Calculated properties

1. MoAl2 intermetallic (P6/mmm): DFT (PBEsol) lowest optical phonon at the zone centre (negative if imaginary) -56.90 cm⁻¹
2. Sc2Al intermetallic (P6_3/mmc): PET-OMAD-S (machine-learned potential) lowest optical phonon at the zone centre (negative if imaginary) 82.02 cm⁻¹
3. Ba2Mg (I4/mcm): DFT (PBEsol) lowest optical phonon at the zone centre (negative if imaginary) 41.48 cm⁻¹
4. RhPtAl2 intermetallic (P4/mmm): MACE-MPA-0 (machine-learned potential) lowest optical phonon at the zone centre (negative if imaginary) 78.52 cm⁻¹
5. YNbN2S (P-6m2), +1% uniaxial strain along [0001], other dimensions held: DFT (PBEsol) lowest optical phonon at the zone centre (negative if imaginary) 70.35 cm⁻¹
6. β-CdH2O2, ε_[0001] = -0.5%, uniaxial: r2SCAN+D3(BJ)-ATM lowest optical phonon at the zone centre (negative if imaginary) 246.3 cm⁻¹, mean electronic relative permittivity 3.243, long-wavelength refractive index (mean over directions) 1.801, birefringence (extraordinary less ordinary index) -0.156 [expt.: unstrained CdH2O2 (P-3m1): refractive index = 1.7 (at 589 nm, least principal value)]
7. ClHNa2 (R-3m), (0001) biaxial strain, ε = -0.8%: DFT (PBEsol) lowest optical phonon at the zone centre (negative if imaginary) 127.8 cm⁻¹, mean electronic relative permittivity 2.866
8. CdSSeZn (P3m1): DFT (PBEsol) lowest optical phonon at the zone centre (negative if imaginary) 46.47 cm⁻¹, mean lattice thermal conductivity at 300 K 10.00 W/(m K), lattice thermal conductivity across the c axis at 300 K 10.24 W/(m K), lattice thermal conductivity along the c axis at 300 K 9.536 W/(m K), mean lattice thermal conductivity at 300 K with a single isotope of each element 10.38 W/(m K)
9. rock-salt NaF (Fm-3m), -1% uniaxial strain along [111]: DFT (PBEsol) lowest optical phonon at the zone centre (negative if imaginary) 243.7 cm⁻¹
10. delafossite CuO2Sc (R-3m): DFT (PBEsol) lowest optical phonon at the zone centre (negative if imaginary) 133.8 cm⁻¹, lattice thermal conductivity across the c axis at 300 K 13.85 W/(m K)
11. NiCuAl3 intermetallic (P3m1): DFT (PBEsol) lowest optical phonon at the zone centre (negative if imaginary) 166.5 cm⁻¹, resistivity from phonons at 300 K (in the basal plane) 4.492 μΩ cm, resistivity from phonons at 300 K (along c) 6.095 μΩ cm, electron-phonon coupling constant λ 0.146, electrons' mean free path at 300 K 30.51 nm
12. TaTiMo (P3m1): EAM (force field) lowest optical phonon at the zone centre (negative if imaginary) 104.6 cm⁻¹
13. alpha-Ti, (0001) biaxial strain, ε = -1.6%: GFN1-xTB (tight binding) lowest optical phonon at the zone centre (negative if imaginary) 149.8 cm⁻¹
14. CMoN2Ti2 (P3m1): PET-OMat-S (machine-learned potential) lowest optical phonon at the zone centre (negative if imaginary) 92.32 cm⁻¹
15. Ta2NbC3 (tantalum niobium carbide) (I4/mmm): MACE-MPA-0 (machine-learned potential) lowest optical phonon at the zone centre (negative if imaginary) 113.0 cm⁻¹
16. CaZn3O4 (P-43m): rigid-ion Morse (force field) lowest optical phonon at the zone centre (negative if imaginary) 154.2 cm⁻¹
17. rock-salt PbSe (Fm-3m), (001) biaxial strain, ε = -0.8%: DFT (PBEsol) lowest optical phonon at the zone centre (negative if imaginary) 46.90 cm⁻¹, mean lattice thermal conductivity at 300 K 2.490 W/(m K), lattice thermal conductivity across the c axis at 300 K 2.522 W/(m K), lattice thermal conductivity along the c axis at 300 K 2.424 W/(m K), mean lattice thermal conductivity at 300 K with a single isotope of each element 2.505 W/(m K) [expt.: unstrained PbSe (Fm-3m): thermal conductivity = 1.7 W/(m K) (lattice part, approximate), thermal conductivity = 2 W/(m K) (300 K), thermal conductivity = 1.6 W/(m K) (300 K, experimental lattice conductivity quoted from El-Sharkawy 1983)]
18. cubic Laves phase Au2Pb, (001) biaxial strain, ε = -0.8%: DFT (r2SCAN) lowest optical phonon at the zone centre (negative if imaginary) -26.14 cm⁻¹
19. β-cristobalite-type GeO2 (I-42d): DFT (PBEsol) lowest optical phonon at the zone centre (negative if imaginary) 140.3 cm⁻¹, mean lattice thermal conductivity at 300 K 10.05 W/(m K), lattice thermal conductivity across the c axis at 300 K 11.06 W/(m K), lattice thermal conductivity along the c axis at 300 K 8.040 W/(m K), mean lattice thermal conductivity at 300 K with a single isotope of each element 10.18 W/(m K) [expt.: GeO2 (P42/mnm): thermal conductivity = 52.9 W/(m K) (film, 1100 nm, along c, 300 K, time-domain thermoreflectance)]
20. GaAl2NP2 (P3m1), -1.5% biaxial strain in the (0001) plane: DFT (PBEsol) lowest optical phonon at the zone centre (negative if imaginary) 78.49 cm⁻¹
21. rock-salt HfN, under uniaxial strain of +1.6% in the [110] direction, other dimensions fixed: DFT (PBEsol) lowest optical phonon at the zone centre (negative if imaginary) 479.4 cm⁻¹, electron-phonon coupling constant λ 0.751, electrons' mean free path at 300 K 5.664 nm
22. zinc-blende CdTe, ε_[111] = -3%, uniaxial: DFT (PBEsol) lowest optical phonon at the zone centre (negative if imaginary) 144.3 cm⁻¹, mean lattice thermal conductivity at 300 K 5.835 W/(m K), lattice thermal conductivity across the c axis at 300 K 5.855 W/(m K), mean lattice thermal conductivity at 300 K with a single isotope of each element 5.977 W/(m K) [expt.: unstrained CdTe (F-43m): thermal conductivity = 6.28 W/(m K), thermal conductivity = 5.9 W/(m K) (300 K)]
23. CdSeO3 (R-3c): DFT (PBEsol) lowest optical phonon at the zone centre (negative if imaginary) -421.7 cm⁻¹
24. wurtzite GaN: DFT (PBEsol) lowest optical phonon at the zone centre (negative if imaginary) 137.9 cm⁻¹, mean lattice thermal conductivity at 300 K 221.8 W/(m K), lattice thermal conductivity across the c axis at 300 K 225.0 W/(m K), lattice thermal conductivity along the c axis at 300 K 215.4 W/(m K), mean lattice thermal conductivity at 300 K with a single isotope of each element 299.9 W/(m K) [expt.: thermal conductivity = 225 W/(m K) (wurtzite, 300 K), thermal conductivity = 2 W/(cm K), or 200 W/(m K) (single crystal, 1e+18 carriers per cm³, in the basal plane, 298 K, n-type, laser flash), thermal conductivity = 2 W/(cm K) (single crystal, 1e+18 carriers per cm³, along c, 298 K, n-type, laser flash)]
25. blue gold (AuIn2): PET-MAD-S 1.6 (machine-learned potential) lowest optical phonon at the zone centre (negative if imaginary) 107.9 cm⁻¹
26. GeSi7 (P-4m2): DFT (PBEsol) lowest optical phonon at the zone centre (negative if imaginary) 101.4 cm⁻¹, mean lattice thermal conductivity at 300 K 53.02 W/(m K), lattice thermal conductivity across the c axis at 300 K 59.84 W/(m K), lattice thermal conductivity along the c axis at 300 K 39.36 W/(m K), mean lattice thermal conductivity at 300 K with a single isotope of each element 57.76 W/(m K)
27. PdAuInSb (palladium gold indium antimonide) (P3m1): PET-OMAD-S (machine-learned potential) lowest optical phonon at the zone centre (negative if imaginary) 73.96 cm⁻¹
28. rock-salt BaS (Fm-3m), +0.8% biaxial strain in the (001) plane: PBE+D3(BJ) lowest optical phonon at the zone centre (negative if imaginary) 141.0 cm⁻¹
29. Ta3InC (tantalum indium carbide) (Pm-3m): PET-OMAD-S (machine-learned potential) lowest optical phonon at the zone centre (negative if imaginary) 138.1 cm⁻¹
30. TaTiWC3 (tantalum titanium tungsten carbide) (I4mm): DFT (PBEsol) lowest optical phonon at the zone centre (negative if imaginary) 122.8 cm⁻¹
31. C2MoSi (P6_3mc): PET-OMAD-S (machine-learned potential) lowest optical phonon at the zone centre (negative if imaginary) 64.74 cm⁻¹
32. ScAlN2 (scandium aluminum nitride) (P3m1), (0001) in-plane biaxial strain of +2.4%, no out-of-plane cell relaxation: DFT (PBEsol) lowest optical phonon at the zone centre (negative if imaginary) 216.3 cm⁻¹